Calculated properties

1. PdNi<sub>2</sub>Co (P4/mmm): PBEsol+DMFT electronic heat capacity coefficient γ 99.96 mJ/(mol K²)
2. ZnTi<sub>4</sub>N<sub>2</sub> (Cmcm): PBEsol+DMFT at 600 K with a fixed double counting magnetic ions' share of the states at the poorer edge of the gap by DMFT, taken as 0 if there is no gap or a wide band sets it 0.00 %, electronic heat capacity coefficient by DMFT 7 mJ/(mol K²)
3. kotulskite (PdTe): PBEsol+DMFT electronic heat capacity coefficient γ 2.524 mJ/(mol K²); vs expt.: Sommerfeld coefficient 6.3 mJ/(mol K²) (below 10 K, from the heat capacity, on a polycrystal)
4. Ta<sub>2</sub>NiO<sub>6</sub> (P321): r²SCAN+U isochoric heat capacity (50 K) 20.7 J/(mol K), isochoric heat capacity (100 K) 63.0 J/(mol K), isochoric heat capacity (200 K) 131.4 J/(mol K), isochoric heat capacity (298 K) 168.3 J/(mol K), isochoric heat capacity (600 K) 207.0 J/(mol K), isochoric heat capacity (1000 K) 217.8 J/(mol K)
5. TaIrTe4 (Pmn21): r²SCAN+rVV10 energy above hull 0.0 meV/atom, cohesive energy 4.74 eV/atom, states at Fermi level 0.15 per eV per atom, unenhanced Sommerfeld coefficient 2.16 mJ/(mol K²), density 9.15 g/cm³, formation energy with spin-orbit coupling -0.408 eV/atom
6. CdS (P63mc): r²SCAN, quasi-harmonic to first order, at constant pressure, with the electrons' part, if any heat capacity at constant pressure at 300 K by r2SCAN 46.4 J/(mol K); vs expt.: CdS (wurtzite, P63mc): heat capacity 47.3 J/(mol K) (300 K)
7. AgCaSb (P6<sub>3</sub>/mmc): r²SCAN+rVV10 energy above hull 26 meV/atom, cohesive energy 3.51 eV/atom, states at Fermi level 0.02 per eV per atom, unenhanced Sommerfeld coefficient 0.15 mJ/(mol K²), density 5.91 g/cm³, formation energy with spin-orbit coupling -0.779 eV/atom
8. LaNi4As3 (P4/mmm): r²SCAN energy above hull 81 meV/atom, cohesive energy 4.50 eV/atom, states at Fermi level 0.77 per eV per atom, unenhanced Sommerfeld coefficient 14.48 mJ/(mol K²), density 7.79 g/cm³
9. HgS2O7 (P21/c): r²SCAN vibrational entropy (50 K) 38 J/(mol K), vibrational entropy (100 K) 85 J/(mol K), vibrational entropy (200 K) 159 J/(mol K), vibrational entropy (298 K) 217 J/(mol K), vibrational entropy (600 K) 350 J/(mol K), vibrational entropy (1000 K) 465 J/(mol K)
10. UEu<sub>2</sub>CaO<sub>6</sub> (P2<sub>1</sub>/c): r²SCAN energy above hull 6 meV/atom, cohesive energy 6.35 eV/atom, states at Fermi level 1.10 per eV per atom, unenhanced Sommerfeld coefficient 25.9 mJ/(mol K²), density 7.56 g/cm³, formation energy with spin-orbit coupling -3.476 eV/atom
11. Bi<sub>2</sub>Y<sub>4</sub>AsS (P2/m): r²SCAN+rVV10 energy above hull 62 meV/atom, cohesive energy 5.14 eV/atom, states at Fermi level 0.27 per eV per atom, unenhanced Sommerfeld coefficient 5.12 mJ/(mol K²), density 6.84 g/cm³, formation energy with spin-orbit coupling -1.553 eV/atom
12. NiYGe<sub>2</sub> (Cmcm): PBEsol+DMFT electronic heat capacity coefficient γ 4.388 mJ/(mol K²)
13. Al<sub>5</sub>Ni<sub>2</sub>La (Immm): PBEsol+DMFT electronic heat capacity coefficient γ 6.952 mJ/(mol K²)
14. Ga<sub>3</sub>La<sub>2</sub>Ca (P4/mmm): r²SCAN energy above hull 103 meV/atom, cohesive energy 3.64 eV/atom, states at Fermi level 0.78 per eV per atom, unenhanced Sommerfeld coefficient 10.98 mJ/(mol K²), density 5.61 g/cm³
15. NiV<sub>4</sub>InSe<sub>8</sub> (F-43m): PBEsol+DMFT electronic heat capacity coefficient γ 93.48 mJ/(mol K²)
16. AlPd<sub>3</sub>La<sub>3</sub> (Cmcm): r²SCAN energy above hull 32 meV/atom, cohesive energy 4.76 eV/atom, states at Fermi level 0.81 per eV per atom, unenhanced Sommerfeld coefficient 13.30 mJ/(mol K²), density 7.51 g/cm³
17. AlB2-type CrB<sub>2</sub>, under biaxial strain of +1% in the (0001) plane: PBEsol+DMFT electronic heat capacity coefficient γ 11.670 mJ/(mol K²); vs expt.: unstrained CrB2 (P6/mmm): Sommerfeld coefficient 13.59 mJ/(mol K²)
18. NiLuGe<sub>3</sub> (Cmmm), temperature: 1260, phases: both: r²SCAN change of enthalpy from crystal to melt at 1260 K, by ab initio dynamics 139.5 kJ/mol, change of volume from crystal to melt at 1260 K, by ab initio dynamics 7.3 %, density of the melt at 1260 K, by ab initio dynamics 7.64 g/cm³, mean diffusion coefficient of the melt's atoms at 1260 K, by ab initio dynamics 1.5 10⁻⁵ cm²/s, density of states at the Fermi level of the melt at 1260 K, by ab initio dynamics 0.47 per eV and atom, volume of the crystal at 1260 K, by ab initio dynamics 18.30 Å³ per atom
19. Zr5TaRu4 (P4/mmm): r²SCAN energy above hull 39 meV/atom, cohesive energy 6.70 eV/atom, states at Fermi level 0.43 per eV per atom, unenhanced Sommerfeld coefficient 10.0 mJ/(mol K²), density 9.64 g/cm³, formation energy with spin-orbit coupling -0.545 eV/atom
20. IrTa<sub>6</sub>Sb (Pm-3): r²SCAN energy above hull 88 meV/atom, cohesive energy 7.44 eV/atom, states at Fermi level 0.74 per eV per atom, unenhanced Sommerfeld coefficient 13.84 mJ/(mol K²), density 16.41 g/cm³, formation energy with spin-orbit coupling -0.293 eV/atom
21. Sr2Cu3Zn5 (P-4m2): r²SCAN energy above hull 68 meV/atom, cohesive energy 2.41 eV/atom, states at Fermi level 0.41 per eV per atom, unenhanced Sommerfeld coefficient 9.6 mJ/(mol K²), density 6.05 g/cm³
22. Cu12GaGe3 (P4/mmm): r²SCAN energy above hull 30 meV/atom, cohesive energy 3.82 eV/atom, states at Fermi level 0.27 per eV per atom, unenhanced Sommerfeld coefficient 10.2 mJ/(mol K²), density 8.85 g/cm³
23. Co<sub>2</sub>SrGeO<sub>6</sub> (P6<sub>3</sub>/m): PET-MAD, harmonic, at constant volume, on a structure that the potential relaxed and DFT didn't harmonic heat capacity at 298 K by a learned potential 179 J/(mol K)
24. Al<sub>2</sub>PtCo<sub>3</sub>Ir<sub>2</sub> (Pmmm), under biaxial strain of -0.5% in the (001) plane: PBEsol+DMFT electronic heat capacity coefficient γ 54.016 mJ/(mol K²)
25. Ta2Cr (I4/mmm), (001) surface, 9.7 Å film: PBEsol+DMFT electronic heat capacity coefficient γ 5.187 mJ/(mol K²)
26. Mn<sub>2</sub>LaSi<sub>3</sub> (Cmcm): r²SCAN energy above hull 65 meV/atom, cohesive energy 4.55 eV/atom, states at Fermi level 0.33 per eV per atom, unenhanced Sommerfeld coefficient 4.74 mJ/(mol K²), density 5.70 g/cm³
27. YNi6As4 (P-6m2): r²SCAN energy above hull 69 meV/atom, cohesive energy 4.44 eV/atom, states at Fermi level 0.45 per eV per atom, unenhanced Sommerfeld coefficient 11.7 mJ/(mol K²), density 8.16 g/cm³
28. DyWO4Cl (C2/m): r²SCAN vibrational entropy (50 K) 20.3 J/(mol K), vibrational entropy (100 K) 59.5 J/(mol K), vibrational entropy (200 K) 129.5 J/(mol K), vibrational entropy (298 K) 180.6 J/(mol K), vibrational entropy (600 K) 285.6 J/(mol K), vibrational entropy (1000 K) 370.3 J/(mol K)
29. V6C5 (P3112): r²SCAN+DMFT at 600 K with a fixed double counting magnetic ions' share of the states at the poorer edge of the gap by DMFT, taken as 0 if there is no gap or a wide band sets it 0.00 %, electronic heat capacity coefficient by DMFT 13.9 mJ/(mol K²)
30. Mo<sub>12</sub>Zn<sub>7</sub>Cu<sub>8</sub>O<sub>48</sub> (P1): r²SCAN+U energy above hull 16 meV/atom, states at Fermi level 0.09 per eV per atom, unenhanced Sommerfeld coefficient 16.5 mJ/(mol K²), density 5.00 g/cm³
31. InZn<sub>3</sub>Sr<sub>2</sub> (Cm): r²SCAN energy above hull 16 meV/atom, cohesive energy 2.07 eV/atom, states at Fermi level 0.45 per eV per atom, unenhanced Sommerfeld coefficient 6.42 mJ/(mol K²), density 5.33 g/cm³
32. YCu11Si (C2/m): r²SCAN energy above hull 28 meV/atom, cohesive energy 4.11 eV/atom, states at Fermi level 0.34 per eV per atom, unenhanced Sommerfeld coefficient 10.4 mJ/(mol K²), density 8.09 g/cm³